First-principles data

Ta2B [I4/mcm]
functional: r2SCAN, for the best-conducting or the mean polarisation
remark: above a zero of ε1 at 2.12 eV that is too damped to count
lowest plasmon energy ħω_p (highest-conductivity or averaged polarization): 22.72 eV

Zr2Br3Cl3 [P-62m]
functional: r2SCAN+rVV10
remark: without LO-TO splitting
top zone-centre optical mode: 317 1/cm

Cs2HfO3 [#63]
functional: HSE06
theoretical electronic band gap: 5.43 eV

AuScCl4 [#15]
functional: r2SCAN+rVV10
magnetization M: 0.00 μB per atom

ScSbTe [#129]
functional: r2SCAN
r2SCAN resistivity of a square wire of width 8 nm at 300 K: 48.8 micro-ohm cm

CsMo2F7 [P4/nbm]
functional: r2SCAN
volume: 17.4 Å^3/atom

ordered Mg0.5Hg0.5Br [#166]
functional: r2SCAN+rVV10
volume: 28.9 Å^3/atom

ZrRhGe [Pnma]
functional: r2SCAN
ΔE_f: -1.00 eV/atom

La3Al [P4/mmm]
functional: PBE
theoretical electronic band gap: 0.00 eV
experiment: La3Al (P63/mmc): band gap 0 eV (a metal, no gap)

MgPdAs [Pnma]
functional: r2SCAN
volumetric mass density: 6.62 g/cm³
crystal binding energy relative to isolated atoms: 3.47 eV/atom
electronic density of states at the Fermi level N(E_F): 0.375 per eV per atom

MgFe3O6 [#146]
functional: r2SCAN+U
volumetric mass density: 4.78 g/cm³
E_hull (compound itself excluded from the hull): 65 meV/atom

LaIr3Ga2 [#65]
functional: r2SCAN
magnetization M: 0.00 μB per atom

CrV2O4 [I41/amd]
functional: r2SCAN
magnetization M: 1.14 μB per atom

Pt2HfGa [P63/mmc]
functional: r2SCAN
volumetric mass density: 15.59 g/cm³
E_hull (compound itself excluded from the hull): -52 meV/atom
crystal binding energy relative to isolated atoms: 6.22 eV/atom
electronic density of states at the Fermi level N(E_F): 0.41 per eV per atom

Nb2V3Ga [#8]
functional: r2SCAN
remark: the magnetic order is undecided
magnetization M: 0.00 μB per atom

TiSe2 [I41/amd]
functional: LDA
remark: doubtful
DOS near E_F (about ±0.2 eV): 0.396 states/eV per atom

ordered Sr0.5Ca0.5NiP [#187]
functional: r2SCAN
volumetric mass density: 4.53 g/cm³
E_hull (compound itself excluded from the hull): 30 meV/atom
crystal binding energy relative to isolated atoms: 4.31 eV/atom
electronic density of states at the Fermi level N(E_F): 0.51 per eV per atom

ordered MoMn2Ga0.5Al0.5 [#166]
functional: r2SCAN
volumetric mass density: 7.32 g/cm³
crystal binding energy relative to isolated atoms: 3.93 eV/atom
electronic density of states at the Fermi level N(E_F): 0.44 per eV per atom

hcp metallic silver [#194], +1% [1-100] uniaxial strain
functional: PBEsol
lattice parameter a: 2.889 angstrom
c: 4.673 angstrom
volumetric mass density: 10.69 g/cm³
⟨d_NN⟩: 2.857 angstrom
shortest center-to-vertex distance in the Ag coordination polyhedron: 2.857 angstrom
largest Ag–ligand distance in the first coordination shell: 2.889 angstrom
experiment: unstrained Ag (Fm-3m): density 10.5 g/cm³ (bulk); unstrained Ag (P63/mmc): a = 2.93, c = 4.79 Å (diffraction)

Sc4AlGaN6 [#47], (1+1) SL
functional: PBE
theoretical electronic band gap: 0.68 eV

HgTiO3 [R3c]
functional: r2SCAN
volumetric mass density: 8.54 g/cm³
E_hull (compound itself excluded from the hull): 70 meV/atom
crystal binding energy relative to isolated atoms: 4.82 eV/atom

TiNbSe3S3 [#6], wavelength: 633, thickness: 10
functional: r2SCAN
C* (CIE L*C*h): 4
solar absorption efficiency of a flat surface: 56 %
visible light transmittance of a film 10 nm thick: 49 %
spectral bandwidth of optical hyperbolicity: 0.77 eV
reflectivity difference ΔR between polarisations at λ = 633 nm: 26 points

ordered K0.5Na0.5Cl [#166]
functional: r2SCAN+rVV10
theoretical electronic band gap: 5.79 eV

ScBe2P2 [#164]
functional: r2SCAN
ΔE_f: -0.82 eV/atom

BaLu2MgO5 [Immm]
functional: HSE06
volume: 13.2 Å^3/atom

TiNb2SnH2 [Ama2]
functional: r2SCAN+rVV10
ΔE_f: -0.40 eV/atom

ordered In0.5Al0.5P [#115]
functional: PET-OMat-S (machine-learned potential)
volume: 23.4 Å^3/atom

Li3Pd3InGaGe4 [#55]
functional: a learned potential, on a structure that the potential relaxed and DFT didn't
volume of the MLFF-optimized structure without DFT optimization: 15.93 Å^3/atom
formation energy from a machine-learning potential on its own relaxed structure without DFT relaxation: -0.438 eV/atom
ΔE_MLIP vs. competing phases (MLIP-relaxed, not DFT-relaxed): 43 meV/atom

LaH2F [#191]
functional: PBEsol
static k value: 14.0

indium zinc sulfide, 2D sheet, parallel-stacked bilayer, S on top of S
functional: PBE+D3(BJ)
interlayer binding energy of the bilayer: 0.331 J/m^2

fluorite-type PtGa2 [Fm-3m], +2% biaxial strain in the (110) plane
functional: PET-OMAD-S (machine-learned potential)
volume: 17.5 Å^3/atom
experiment: unstrained PtGa2 (Fm-3m): volume 17.21 Å³/atom (diffraction)

SrAgO2 [#123]
functional: r2SCANh
volume: 14.7 Å^3/atom